Experimentally, Ni3Sn (P63/mmc) has a Sommerfeld coefficient of 9 mJ/(mol K²) (from the heat capacity, on a polycrystal). With PBEsol+DMFT, we obtain for L12 Ni₃Sn (under uniaxial strain of -0.8% in the [001] direction) a linear specific heat coefficient γ of 8.716 mJ/(mol K²).
Calculations on Sc₃AsTe₃ (P6₃/m) with r2SCAN+rVV10 yield a 50 K vibrational entropy of 31.5 J/(mol K), a 100 K vibrational entropy of 94.5 J/(mol K), a 200 K vibrational entropy of 192.5 J/(mol K), a 298 K vibrational entropy of 256.9 J/(mol K), a 600 K vibrational entropy of 375.9 J/(mol K) and a 1000 K vibrational entropy of 464.1 J/(mol K).
Calculations on CoGeN₂ (P6₃/mmc) with PBEsol+DMFT yield a linear specific heat coefficient γ of 6.736 mJ/(mol K²).
Calculations on FrW₂O₆ (I4₁/amd) with r2SCAN+U yield a distance to the convex hull of 9 meV per atom, a Fermi-level density of states of 0.06 per eV per atom, an unrenormalised electronic heat capacity coefficient of 1.26 mJ/(mol K²) and a ρ_calc of 8.21 g cm⁻³.
Calculations on LaYNi (P21/m) with r²SCAN yield a distance to the convex hull of 42 meV per atom, an E_coh per atom of 4.44 eV/atom, a Fermi-level density of states of 0.82 per eV per atom, an unrenormalised electronic heat capacity coefficient of 5.79 mJ/(mol K²) and a ρ_calc of 5.89 g cm⁻³.
Calculations on BiAlCrO₆ (P4₂nm) with r²SCAN yield a 50 K vibrational entropy of 6.3 J/(mol K), a 100 K vibrational entropy of 27.9 J/(mol K), a 200 K vibrational entropy of 87.3 J/(mol K), a 298 K vibrational entropy of 144.9 J/(mol K), a 600 K vibrational entropy of 276.3 J/(mol K) and a 1000 K vibrational entropy of 384.3 J/(mol K).
As measured, CaO (Fm-3m) has a standard entropy of 39.75 J/(mol K). With r2SCAN, harmonic, we obtain for rock-salt CaO a ratio of the frequencies just above and just below the lowest phonon gap in r2SCAN (1 for a gapless spectrum) of 1, a zero-point energy E_ZP from r2SCAN phonons of 54.9 meV per atom and a vibrational entropy S_vib at 298 K (r2SCAN) of 39.6 J/(mol K).
Calculations on Ba₂InAl₄Ge₃ (P-4m2) with r²SCAN yield a distance to the convex hull of 130 meV per atom, an E_coh per atom of 3.59 eV/atom, a Fermi-level density of states of 0.34 per eV per atom, an unrenormalised electronic heat capacity coefficient of 8.1 mJ/(mol K²) and a ρ_calc of 4.95 g cm⁻³.
With r2SCAN+rVV10, we obtain for BaPb₂Sb₂ (R-3m) a distance to the convex hull of 0.0 meV per atom, an E_coh per atom of 3.40 eV/atom, a Fermi-level density of states of 0.009 per eV per atom, an unrenormalised electronic heat capacity coefficient of 0.10 mJ/(mol K²), a ρ_calc of 7.27 g cm⁻³ and a formation energy E_f calculated with spin–orbit coupling (SOC) of -0.572 eV/atom.
Calculations on BaAl2Ti2O8 (P-3) with r²SCAN yield a 50 K vibrational entropy of 25 J/(mol K), a 100 K vibrational entropy of 75 J/(mol K), a 200 K vibrational entropy of 174 J/(mol K), a 298 K vibrational entropy of 256 J/(mol K), a 600 K vibrational entropy of 441 J/(mol K) and a 1000 K vibrational entropy of 595 J/(mol K).
With r²SCAN, we obtain for YSc₃P₄ (Pm-3m) a direction-averaged CLTE at 300 K of 9.704 ppm/K, a Grüneisen coefficient at a temperature of 300 K of 1.520, a heat capacity at 300 K under constant pressure of 180.96 J/(mol K) and a standard entropy at 298.15 K of 198.08 J/(mol K).
Calculations on Ba₃Nb₂SnO₉ (P-3m1) ((10-10) in-plane biaxial strain of -2%) with PBEsol+DMFT yield a linear specific heat coefficient γ of 18.91 mJ/(mol K²).
With PBEsol+DMFT, we obtain for SrRu₂O₆ (P-31m) a linear specific heat coefficient γ of 9.360 mJ/(mol K²).
Calculations on cubic Ca₂Sn (Fm-3m) with r²SCAN yield a softest optical mode frequency at q = 0 (negative if unstable) of 148.3 cm-1, a direction-averaged CLTE at 300 K of 13.40 ppm/K, a Grüneisen coefficient at a temperature of 300 K of 1.199, a heat capacity at 300 K under constant pressure of 73.17 J/(mol K) and a standard entropy at 298.15 K of 115.08 J/(mol K).
With r2SCAN+rVV10, we obtain for amorphous Ge34Te45Se21 (remark: a learned potential made the glass) a S_vib at T = 300 K of 5.41 k_B per atom and a phonon zero-point energy of 22.5 meV per atom.
With self-consistent phonons (a learned potential corrected by r2SCAN, on DFT's structure as the potential relaxed it when warm), we obtain for Cs₂Cd₂InAlTe₆ (C2/c) (temperature: 300) a lowest static phonon frequency in the supercell at 300 K (SCPH, r2SCAN-corrected potential) of 14 cm-1, a lowest static phonon frequency among unit-cell-doubling modes at 300 K from SCPH using an r²SCAN-corrected interatomic potential of 19 cm-1, a static ω(Γ) of the lowest optical branch at T = 300 K (SCPH, ML potential corrected to r2SCAN) of 14 cm-1, an anharmonicity score σ^A with quantum zero-point fluctuations at 300 K from SCPH using an r2SCAN-corrected machine-learned potential of 0.25, a SCPH lattice vibrational free energy at 300 K (r2SCAN-corrected machine-learned force field) of -72.2 meV per atom and a SCPH phonon entropy S_ph(300 K) from an ML potential with an r²SCAN correction of 586 J/(mol K).
Calculations on KPbPu2Cl8 (Pmmm) with r2SCAN+rVV10 yield a distance to the convex hull of 62 meV per atom, an E_coh per atom of 4.03 eV/atom, a Fermi-level density of states of 0.68 per eV per atom, an unrenormalised electronic heat capacity coefficient of 19.2 mJ/(mol K²), a ρ_calc of 5.14 g cm⁻³ and a formation energy E_f calculated with spin–orbit coupling (SOC) of -2.129 eV/atom.
With r²SCAN, we obtain for Zr₂NiP₂ (P6₃/mmc) a constant-volume heat capacity (Cv, 50 K) of 19.5 J/(mol K), a constant-volume heat capacity (Cv, 100 K) of 57.0 J/(mol K), a constant-volume heat capacity (Cv, 200 K) of 95.5 J/(mol K), a constant-volume heat capacity (Cv, 298 K) of 109.5 J/(mol K), a constant-volume heat capacity (Cv, 600 K) of 120.5 J/(mol K) and a constant-volume heat capacity (Cv, 1000 K) of 123.0 J/(mol K).
Calculations on Sc₂Al (P6₃/mmc) with r²SCAN yield a constant-volume heat capacity (Cv, 50 K) of 15.6 J/(mol K), a constant-volume heat capacity (Cv, 100 K) of 42.0 J/(mol K), a constant-volume heat capacity (Cv, 200 K) of 63.3 J/(mol K), a constant-volume heat capacity (Cv, 298 K) of 69.3 J/(mol K), a constant-volume heat capacity (Cv, 600 K) of 73.5 J/(mol K) and a constant-volume heat capacity (Cv, 1000 K) of 74.4 J/(mol K).
With r²SCAN, we obtain for La3Mg3Ir (Fd-3m) a distance to the convex hull of 0.0 meV per atom, an E_coh per atom of 3.82 eV/atom, a Fermi-level density of states of 0.87 per eV per atom, an unrenormalised electronic heat capacity coefficient of 14.28 mJ/(mol K²), a ρ_calc of 5.37 g cm⁻³ and a formation energy E_f calculated with spin–orbit coupling (SOC) of -0.377 eV/atom.
Calculations on TaMoO5 (P4/nmm) with PBEsol+DMFT yield a linear specific heat coefficient γ of 14.210 mJ/(mol K²).
Calculations on Cs₃NaCr₂O₈ (P-3m1) with r²SCAN yield a constant-volume heat capacity (Cv, 50 K) of 113 J/(mol K), a constant-volume heat capacity (Cv, 100 K) of 178 J/(mol K), a constant-volume heat capacity (Cv, 200 K) of 241 J/(mol K), a constant-volume heat capacity (Cv, 298 K) of 274 J/(mol K), a constant-volume heat capacity (Cv, 600 K) of 321 J/(mol K) and a constant-volume heat capacity (Cv, 1000 K) of 337 J/(mol K).
Calculations on amorphous Al57Ti29Hf14 oxide with r2SCAN+rVV10 (remark: a learned potential made the glass) yield a S_vib at T = 300 K of 1.82 k_B per atom and a phonon zero-point energy of 82.8 meV per atom.
Calculations on MnPd₅Ag₂ (I4/mmm) with r²SCAN yield a distance to the convex hull of 8 meV per atom, an E_coh per atom of 3.90 eV/atom, a Fermi-level density of states of 0.71 per eV per atom, an unrenormalised electronic heat capacity coefficient of 13.36 mJ/(mol K²) and a ρ_calc of 10.79 g cm⁻³.
With PBEsol+DMFT, we obtain for a thin (0001)-oriented layer of Ir (roughly 13 Å in thickness, outermost Ir sites occupied by Pd) a linear specific heat coefficient γ of 2.573 mJ/(mol K²).
With r²SCAN, we obtain for Mg8Ni2Pd (C2/m) a distance to the convex hull of 66 meV per atom, an E_coh per atom of 2.62 eV/atom, a Fermi-level density of states of 0.39 per eV per atom, an unrenormalised electronic heat capacity coefficient of 10.1 mJ/(mol K²) and a ρ_calc of 3.61 g cm⁻³.
With PBEsol+DMFT, we obtain for HfTi₂AlB (P4/mmm) a linear specific heat coefficient γ of 7.945 mJ/(mol K²).
With PBEsol+DMFT, we obtain for Nb₄WCr₃N₄ (Amm2) (under uniaxial strain of -0.5% in the [100] direction) a linear specific heat coefficient γ of 11.02 mJ/(mol K²).
With r²SCAN, we obtain for Ba₂HfZrN₄ (P4mm) a constant-volume heat capacity (Cv, 50 K) of 45.6 J/(mol K), a constant-volume heat capacity (Cv, 100 K) of 90.4 J/(mol K), a constant-volume heat capacity (Cv, 200 K) of 140.0 J/(mol K), a constant-volume heat capacity (Cv, 298 K) of 164.0 J/(mol K), a constant-volume heat capacity (Cv, 600 K) of 188.8 J/(mol K) and a constant-volume heat capacity (Cv, 1000 K) of 195.2 J/(mol K).
With r2SCAN+rVV10, we obtain for Cs6PbS4 (P63mc) a constant-volume heat capacity (Cv, 50 K) of 172 J/(mol K), a constant-volume heat capacity (Cv, 100 K) of 233 J/(mol K), a constant-volume heat capacity (Cv, 200 K) of 262 J/(mol K), a constant-volume heat capacity (Cv, 298 K) of 268 J/(mol K), a constant-volume heat capacity (Cv, 600 K) of 273 J/(mol K) and a constant-volume heat capacity (Cv, 1000 K) of 274 J/(mol K).
With r2SCAN, quasi-harmonic to first order, at constant pressure, with the electrons' part, if any, we obtain for Zr2AlSi (Amm2) a r2SCAN isobaric heat capacity at 300 K of 90.8 J/(mol K).
With r²SCAN, we obtain for La₂Au₂Zn (C2/m) a distance to the convex hull of 40 meV per atom, an E_coh per atom of 3.99 eV/atom, a Fermi-level density of states of 0.87 per eV per atom, an unrenormalised electronic heat capacity coefficient of 10.25 mJ/(mol K²), a ρ_calc of 9.80 g cm⁻³ and a formation energy E_f calculated with spin–orbit coupling (SOC) of -0.782 eV/atom.